r2SCAN+rVV10 run on NaC3H2O3N3·H2O (P-1) finished: average Bader volume of Na = 8.3 Å3, average Bader volume of C = 3.9 Å3, average Bader volume of O = 17.8 Å3, average Bader volume of N = 13.3 Å3, average Bader volume of H = 2.1 Å3
r2SCAN run on Ni5Fe4 (Immm, orthorhombic) finished: ΔE_f = -0.02 eV/atom
r2SCAN run on Ni2Zr4N (Fd-3m, cubic) finished: Zr 4d PDOS at E_F (states/eV/Zr atom) = 0.70, Ni 3d PDOS at E_F (states/eV/Ni atom) = 0.49, N 2p PDOS at E_F (states/eV/N atom) = 0.019
HSE06 run on Ba3CaBiTe2Br (Immm) finished: ΔE_f = -1.77 eV/atom
r2SCAN+rVV10 run on tetragonal MoSi2 (101) deposited on cubic La2Zr2O7 (110) finished: shortest distance across the interface = 1.69 angstrom, interface dipole potential = 2.15 eV
r2SCAN run on melilite-type CdSr2Ge2OS6 finished: atomic volume = 24.3 Å³/atom
r2SCAN+rVV10 run on tetragonal HfO2 (100) deposited on TiO2 (110) [P42/mnm] finished: work of separation = 1.47 J m⁻², shortest distance across the interface = 1.73 angstrom, interface dipole potential = -1.46 eV
r2SCAN+rVV10 run on CuRhSr2 (R3m, rhombohedral) finished: λ at the reflectance dip = 700 nm, dip reflectivity R_dip = 44 %
r2SCAN+rVV10 with HSE06 band edges run on cubic RuAl (100)/tetragonal BaS3 (001) Schottky contact (remark: this method failed a lab check: a barrier's change between two metals on one substrate) finished: electron injection barrier = 0.70 eV, hole injection barrier = 1.75 eV
r2SCAN+rVV10 run on Y5Te5Se2 (C2/m, monoclinic) finished: interband ε_2 averaged over 800–2500 nm = 3.8
r2SCAN run on Ni2Co (Immm, orthorhombic) finished: net magnetic moment μ = 1.09 μ_B/atom
r2SCAN run on Sc6Pd5Al (Cmmm), Pd 3d core level, reference: palladium, in space group 225 finished: core-electron binding energy (CEBE) measured from the Fermi level = 336.70 eV, core-electron binding energy shift (ΔCEBE) = 1.62 eV, initial-state contribution to the core-level shift = 1.08 eV, relaxation contribution to the binding energy shift = 0.54 eV
r2SCANh run on InZn26S27 (F-43m, cubic) (remark: the magnetic order is undecided) finished: maximum on-site magnetic moment = 0.12 μ_B, μ_0M = 0.01 T
r2SCAN+rVV10 run on C10H16Ag2Br4N4 (P21/c) finished: atomic volume = 12.1 Å³/atom; vs experimental value: volume 12.67 Å³/atom (291 K, diffraction)
r2SCAN run on BaAg4Zn4 (I4/m) finished: electric field gradient V_zz at Ba = 6.89 ×10²¹ V/m², EFG asymmetry parameter η at the Ba site = 0.00, magnitude of e²qQ/h at the Ba site = 39.3 MHz, highest Ba NQR frequency = 19.7 MHz, electric field gradient V_zz at Ag = 3.93 ×10²¹ V/m², EFG asymmetry parameter η at the Ag site = 0.54
HSE06 run on delafossite GaCuO2 (R-3m, rhombohedral), (10-10) in-plane biaxial strain of +1% finished: atomic volume = 11.1 Å³/atom; vs experimental value: unstrained GaCuO2 (R-3m): volume 11.32 Å³/atom (diffraction)
r2SCAN run on WLaN3 (C2/c, monoclinic) finished: E_g (r2SCAN, no SOC) = 2.72 eV; vs experimental value: WLaN3 (R3c): band gap 1.2 eV (powder)
r2SCAN run on rutile SnO2 (P42/mnm), F on O's site next to N on O's site (remark: F_O–N_O(+6) can rearrange into a lower defect; F_O–N_O(+6) may not be converged; the host may rearrange around F_O–N_O(+6); N_O(+5) can rearrange into a lower defect; N_O(+5) may not be converged; the host may rearrange around N_O(+5)) finished: binding energy E_b (positive if bound) for F_O[+] + N_O[5+] ⇌ (F_O-N_O)[6+] = -1.24 eV
r2SCAN run on MoB (Fm-3m, cubic) finished: net magnetic moment μ = 0.00 μ_B/atom
r2SCAN run on SrRhPtAl5 (Imm2) finished: CIE 1976 lightness = 77, color coordinate a* = 7, CIELAB b* = 4, CIELAB chroma C* = 8
SOGGA run on Nb2WCN2 (Amm2), +1.5% shear strain between [010] and [001] finished: density of states N(E) averaged over approximately E_F ± 0.2 eV = 0.180 states/eV per atom, strain energy E_s = 1.464 meV atom⁻¹, shear stress = 3.017 GPa
r2SCAN run on InSc4N2S (P-6m2, hexagonal) finished: average net Bader charge per Sc atom = 1.66 e, average net Bader charge per In atom = -1.18 e, average net Bader charge per N atom = -2.02 e, average net Bader charge per S atom = -1.42 e
r2SCAN run on FeB-type MnB (Pnma), at 300 K finished: third- to second-order force ratio F_3/F_2 in percent at classical thermal displacements = 13, percent of heat-carrying phonon scattering due to four-phonon processes = 2, percentage of κ_lat carried by phonon coherences = 0.00
PBEsol run on Rh2Ta5 (I4/mmm, tetragonal) finished: density of states N(E) averaged over approximately E_F ± 0.2 eV = 0.964 states/eV per atom, modulus of rigidity (Hill average) = 71.05 GPa, Young's modulus (Voigt–Reuss–Hill average) = 192.4 GPa, elastic constant C11 = 288.0 GPa, elastic constant C12 = 181.2 GPa, elastic constant C13 = 188.7 GPa
r2SCAN run on InGa3AsBi3 (Amm2, orthorhombic) (remark: without LO-TO splitting) finished: ω_max(Γ) = 214 cm-1
r2SCAN+rVV10 run on B2S3 (P21/c) finished: crystal density = 1.99 g/cm3; vs experimental value: density 1.93 g/cm³ (monoclinic)
r2SCAN+rVV10 run on C8H6BrIN2O3 (P-1, triclinic) finished: m_h at 12° to the (100) plane normal = 3.5 m₀, effective hole mass along a direction 25 degrees from the crystallographic b axis = 4.7 m₀, hole mass along an axis tilted 3° from [011] = 8.6 m₀
r2SCAN+rVV10 run on Cs3AuSe2 (R-3c) finished: electric field gradient V_zz at Cs = 5.71 ×10²¹ V/m², EFG asymmetry parameter η at the Cs site = 0.80, magnitude of e²qQ/h at the Cs site = 0.474 MHz, highest Cs NQR frequency = 0.095 MHz, electric field gradient V_zz at Se = 23.3 ×10²¹ V/m², EFG asymmetry parameter η at the Se site = 0.00
r2SCAN+rVV10 run on CeRbTe2 (R-3m, rhombohedral) finished: average net Bader charge per Rb atom = 0.78 e, average net Bader charge per Ce atom = 1.73 e, average net Bader charge per Te atom = -1.25 e
r2SCAN run on In4CdP4S (R3m, rhombohedral) finished: κ_L along a at 300 K (BTE, r2SCAN) = 22.66 W/m-K, κ_lat,b (300 K, BTE, r2SCAN) = 22.66 W/m-K, r2SCAN BTE lattice thermal conductivity along c at 300 K = 17.17 W/m-K, Λ_50 at 300 K (phonon BTE, r2SCAN) = 194.3 nm, lattice contribution to the thermal conductivity at 300 K (directional average, single isotope per element, r2SCAN + BTE) = 21.30 W/m-K, 4ph scattering rate Γ_4ph normalised by the total rate for heat-carrying modes at 300 K (BTE with r2SCAN force constants) = 23.1 %
HSE06+SOC run on Bi2S3 (C2/m) finished: σ/τ in the direction of maximum conductivity at zero doping and T = 300 K = 1.7e-05 ×10¹⁸ per Ω m s, σ/τ in the direction of maximum conductivity at zero doping and T = 600 K = 0.018 ×10¹⁸ per Ω m s, σ/τ in the direction of maximum conductivity at zero doping and T = 900 K = 0.24 ×10¹⁸ per Ω m s, undoped conductivity-to-relaxation-time ratio in the second most conductive principal direction at 300 K = 9.3e-06 ×10¹⁸ per Ω m s, undoped conductivity-to-relaxation-time ratio in the second most conductive principal direction at 600 K = 0.0093 ×10¹⁸ per Ω m s, undoped conductivity-to-relaxation-time ratio in the second most conductive principal direction at 900 K = 0.12 ×10¹⁸ per Ω m s
r2SCAN run on Y2Fe3Ge4 (Cmce) finished: average net Bader charge per Y atom = 1.61 e, average net Bader charge per Fe atom = 0.06 e, average net Bader charge per Ge atom = -0.85 e